| crystal | space group | case | observed | functional | calculated bandgap energy [eV] |
|---|---|---|---|---|---|
| tetragonal Rh2TiGe | I4/mmm | - | - | HSE | 0.00 |
| monoclinic Sn3MgBa3 | C2/m | - | - | HSE | 0.00 |
| tetragonal Al3CoRe2 | P4/mmm | - | - | HISS | 0.00 |
| rhombohedral ordered In0.75Al0.25As | R3m | +1.6% uniaxial strain along [11-20] | - | HSE12s | 0.81 |
| hexagonal MnZr3Hf3Sb2 | P-62m | - | - | r²SCAN | 0.00 |
| monoclinic Sn6Ag3As | Pm | - | - | r²SCAN | 0.00 |
| hexagonal BN (boron nitride) | P-6m2 | - | optical gap = 6.04 eV (deep-UV cryogenic micro-photoluminescence of the exciton) | r²SCAN+rVV10 | 4.86 |
| tetragonal Zr2YN3 | I4/mmm | - | - | HSE | 0.00 |
| cubic K4HF3 | Pm-3m | - | - | r²SCAN | 4.69 |
| hexagonal Ni3Ta2Ge | P63/mmc | (10-10) face, 12.6 Å film | - | HSE12 | 0.00 |
| trigonal CrBaPO6 | P312 | on the lattice of BaMoPO6 | - | WC | 0.25 |
| rhombohedral MgYSe2 | R3m | - | - | HSE | 0.00 |